Calculations on Re$_2$TiLu$_2$Si$_4$ (P2$_1$/c, no. 14) with PBE yield a volume of 16.2 Å³/atom. Experiment gives HfC (rock salt, Fm-3m) at ambient pressure a bulk modulus of 243 GPa (single crystal, from measured single-crystal elastic constants). Calculations on rock-salt hafnium carbide (Fm$\bar{3}$m, no. 225) (external pressure of 12 GPa) with PBEsol yield a bulk modulus of 303 GPa. When CuSrO2 (Cmcm) is measured, the density is 5.32 g/cm³ (single crystal, X-ray density). With r²SCAN+rVV10, we obtain for orthorhombic CuSrO$_2$ a density of 5.41 g/cm³, an energy above competing phases of -4 meV/atom and a cohesive energy of 4.93 eV/atom. Measurements on unstrained SiC (F-43m) find a volume of 10.35 Å³/atom (diffraction). With PBE+D3(BJ), we obtain for 3C-silicon carbide (F$\bar{4}$3m, no. 216) (biaxially strained by +0.5% in the (001) plane) a volume of 10.3 Å³/atom. With r²SCAN+rVV10, we obtain for Na3PoTe2 (Cmcm) a width of the clear window above the lowest plasmon of 0.74 eV, a width of the hyperbolic range of photon energy of 2.91 eV, a chroma C* of 1, a lightness L* of 70, a redness a* of 0.00 and a yellowness b* of -1. Calculations on lithium thiophosphate (Li$_3$PS$_4$) (I$\bar{4}$2m, no. 121) with r²SCAN+rVV10 yield a density of 1.94 g/cm³, an energy above competing phases of 9 meV/atom and a cohesive energy of 3.66 eV/atom. With r²SCAN+U+rVV10, we obtain for MnNi$_2$Cl$_6$ (Pnnm, no. 58) a volume of 19.9 Å³/atom. Calculations on the (11$\bar{2}$0) surface of ordered AlSb$_{0.5}$P$_{0.5}$ (R3m, no. 160) (4.1 Å thick film) with HSE06 yield a calculated band gap of 2.55 eV. Calculations on Hg$_2$Te$_2$SO$_8$ (C2/c, no. 15) with HSE06 yield a calculated least direct gap of 4.17 eV, a calculated band gap with spin-orbit coupling of 4.15 eV, a density of 4.97 g/cm³ and an energy above competing phases of 46 meV/atom. Calculations on PbZrS3 (Pnma) with G0W0 from r²SCAN (with r²SCAN's spin-orbit coupling added) yield a calculated least direct gap by G0W0 with spin-orbit coupling of 1.76 eV and a calculated excess of the least direct gap over the band gap by G0W0 with spin-orbit coupling of 0.18 eV. Calculations on HfNbF3 (Pmmm) with r2SCAN yield a shear modulus of 28 GPa and a Young's modulus of 75 GPa. Calculations on Li$_2$CsBrCl$_2$ (Immm, no. 71) with r²SCAN+rVV10 yield an energy of formation of -2.07 eV/atom. Calculations on Ga$_{12}$PtY$_4$ (Im$\bar{3}$m, no. 229) with r2SCAN yield a net moment of 0.00 μB/atom. With r2SCAN, we obtain for Ni$_2$BaTe$_2$ (I4/mmm, no. 139) a density of 7.11 g/cm³, an energy above competing phases of 210 meV/atom, a cohesive energy of 3.90 eV/atom and a states at Fermi level of 0.72 per eV per atom. With r²SCAN+U+rVV10, we obtain for MnLiSi$_2$O$_6$ (C2/c, no. 15) a density of 3.43 g/cm³ and an energy above competing phases of 17 meV/atom. With PET-MAD-S 1.6 (machine-learned potential), we obtain for Be$_2$PbP$_2$ (P$\bar{3}$m1, no. 164) a lowest optical phonon at the zone centre (negative if imaginary) of 41.44 cm⁻¹. Calculations on ordered Ta$_{0.25}$Nb$_{0.75}$Se$_2$ (P2/m, no. 10) (biaxially strained by +1.5% in the (100) plane) with r2SCAN yield a density of states within about 0.4 eV of the Fermi level of 0.629 states/eV per atom, an energy relative to the unstrained cell of 4.558 meV/atom and a mean in-plane stress, positive in tension of 2.175 GPa. Calculations on Sn$_2$Na$_7$I$_{11}$ (C2/m, no. 12) (gap: HSE06, wavelength: 589, thickness: 500) with r²SCAN with independent particles and HSE06's gap, at long wavelengths yield a long-wave refractive index by independent particles of 2.12 and a long-wave birefringence by independent particles of 0.248. Calculations on HgCuSeBr (Pmma, no. 51) with r²SCAN+D4 yield a calculated band gap of 0.88 eV. Calculations on silicon (dopant: gallium, concentration: 10^19 atoms/cm³, growth temperature: 1100 °C) with r²SCAN (remark: in holes, at the solubility limit) yield a log10 of the doping limit per cm³ of 20.39. Calculations on hexagonal close-packed titanium with PBE yield a resistivity times mean free path, ρλ (in the basal plane) of 12.78 10⁻¹⁶ Ω m² and a resistivity times mean free path, ρλ (along c) of 10.11 10⁻¹⁶ Ω m². As measured, HfN (Fm-3m) has a shear modulus of 202 GPa (cubic), a Young's modulus of 498 GPa (rock salt, orientation average from single-crystal elastic constants), a C11 of 679 GPa (295 K, neutron scattering) and a C12 of 119 GPa (rock salt). Calculations on rock-salt HfN (Fm-3m) with PBEsol yield a density of states within about 0.2 eV of the Fermi level of 0.300 states/eV per atom, a mean Fermi velocity of 11.01 10⁵ m/s, a shear modulus (Hill average) of 171.2 GPa, a Young's modulus (Hill average) of 429.6 GPa, an elastic constant C11 of 650.3 GPa and an elastic constant C12 of 112.6 GPa. With PBEsol, we obtain for SnTiTe (P4/nmm, no. 129) a volume of 21.7 Å³/atom. Calculations on Mo$_2$W (I4/mmm, no. 139) with PET-MAD-S 1.6 (machine-learned potential) yield a volume of 15.9 Å³/atom. With MACE-MPA-0 (machine-learned potential), we obtain for WNbO$_5$ (I4mm, no. 107) a volume of 19.2 Å³/atom. With r²SCAN+rVV10, we obtain for Pb$_2$NaIO$_6$ (P2$_1$/c, no. 14) a volume of 13.8 Å³/atom. When PdK2O3 (orthorhombic) is measured, the density is 3.6 g/cm³ (single crystal, X-ray density, X-ray diffraction). Calculations on PdK$_2$O$_3$ (C2/m, no. 12) (spin polarisation off) with PBE yield a density of 4.41 g/cm³ and a cohesive energy of 3.35 eV/atom. As measured, GaP (F-43m) has a Poisson's ratio of 0.31 (single crystal), a Knoop hardness of 8.24 GPa, a longitudinal speed of sound of 6.32 km/s (298 K), a transverse speed of sound of 3.75 km/s and a Debye temperature of 446 K (sphalerite). Calculations on zinc-blende gallium phosphide with PBEsol yield a Poisson's ratio (Hill average) of 0.240, a Vickers hardness (empirical estimate) of 8.036 GPa, a longitudinal speed of sound in a polycrystal of 6.113 km/s, a transverse speed of sound in a polycrystal of 3.576 km/s and an elastic Debye temperature of 434.3 K. With r2SCAN, we obtain for Cs$_2$Mo$_3$O$_{12}$Te (P6$_3$, no. 173) an energy of formation of -2.04 eV/atom. Calculations on PtFe$_3$C (Pm$\bar{3}$m, no. 221) with r2SCAN yield a density of 10.78 g/cm³, an energy above competing phases of 189 meV/atom, a cohesive energy of 5.44 eV/atom and a states at Fermi level of 0.63 per eV per atom. Calculations on Co4Pt (Pnma) with PBE yield a largest atomic moment of 1.80 μB, a magnetisation of 1.40 T, a size of the spin polarisation at Fermi level of 62 % and a lead of parallel spins over the best other order of 102 meV per magnetic atom. Calculations on Ca$_6$TlCl$_{13}$ (R$\bar{3}$, no. 148) (temperature: 300) with r2SCAN yield a lattice thermal conductivity in its best direction at 300 K by the Boltzmann equation in r2SCAN of 0.56 W/(m K), a lattice thermal conductivity in its worst direction at 300 K by the Boltzmann equation in r2SCAN of 0.51 W/(m K), a ratio of the best direction's lattice thermal conductivity to the worst's at 300 K by the Boltzmann equation in r2SCAN of 1.10, a mean lattice thermal conductivity with one isotope of each element at 300 K by the Boltzmann equation in r2SCAN of 0.53 W/(m K), a mean width of the phonons, as a share of their frequency, in r2SCAN at 300 K of 6.6 % and a share of the lattice thermal conductivity that is tunnelling between modes in r2SCAN at 300 K of 45 %.